{"compound": "Pd", "space_group": "Fm-3m", "method": "rVV10", "average volume per atom [A^3/atom]": 15.8, "experimental value": "volume = 14.75 Å³/atom (diffraction)"}
{"compound": "GaBP2", "space_group": "No. 115", "method": "PET-OMAD-S (machine-learned potential)", "average volume per atom [A^3/atom]": 15.4}
{"compound": "LiScAu2Sb2", "space_group": "No. 115", "method": "r2SCAN+rVV10", "net magnetization [Bohr magnetons per atom]": 0.00}
{"compound": "Na3ScAg2", "space_group": "No. 123", "method": "PBE", "ΔE_f [eV/atom]": -0.10}
{"compound": "KI", "space_group": "Fm-3m", "method": "HSE06", "computed minimum direct energy gap [eV]": 4.915, "experimental value": "band gap = 6.34 eV"}
{"compound": "RbAu2Se2", "space_group": "No. 12", "method": "r2SCAN+rVV10", "ΔE_f [eV/atom]": -0.46}
{"compound": "Na7Lu8AuS16", "space_group": "No. 3", "method": "r²SCAN", "average volume per atom [A^3/atom]": 22.0}
{"compound": "VSSe", "system": "2D sheet, two layers, parallel, Se over S", "method": "LDA", "average DOS within approximately ±0.2 eV of the Fermi level [states/eV per atom]": 0.809, "spin polarization near E_F [%]": 1.07, "largest single-site spin moment (m_max) [Bohr magnetons]": 0.298}
{"compound": "Na2HgF4", "space_group": "No. 55", "method": "r²SCAN", "net magnetization [Bohr magnetons per atom]": 0.00}
{"compound": "Tl5Tm2Bi3Te10", "space_group": "C2/m", "method": "r2SCAN+rVV10", "G [GPa]": 18, "modulus of elasticity [GPa]": 46}
{"compound": "SrBiO2I", "space_group": "Cmcm", "method": "HSE06", "computed lowest direct bandgap [eV]": 4.29}
{"compound": "Th(HPO3)2", "space_group": "P-3m1", "method": "r2SCAN+rVV10", "average volume per atom [A^3/atom]": 14.0}
{"compound": "CSi3O8", "space_group": "No. 12", "method": "PBE", "remark": "doubtful", "electron effective mass m* [m_e]": 0.69}
{"compound": "SnPtS4", "space_group": "No. 12", "method": "PBEsol", "remark": "doubtful", "m_h* (harmonic average over directions) [m_e]": 0.500}
{"compound": "ZnVP2O7", "space_group": "No. 14", "method": "r2SCAN+U", "G [GPa]": 60, "modulus of elasticity [GPa]": 156}
{"compound": "LaInGa", "space_group": "No. 187", "system": "-0.75% biaxial strain in the (10-10) plane", "method": "PBEsol", "average DOS within approximately ±0.2 eV of the Fermi level [states/eV per atom]": 0.564, "average band velocity magnitude at E_F [10⁵ m/s]": 4.951, "strain-induced change in total energy [meV per atom]": 1.370, "mean biaxial stress (tension positive) [GPa]": -0.990}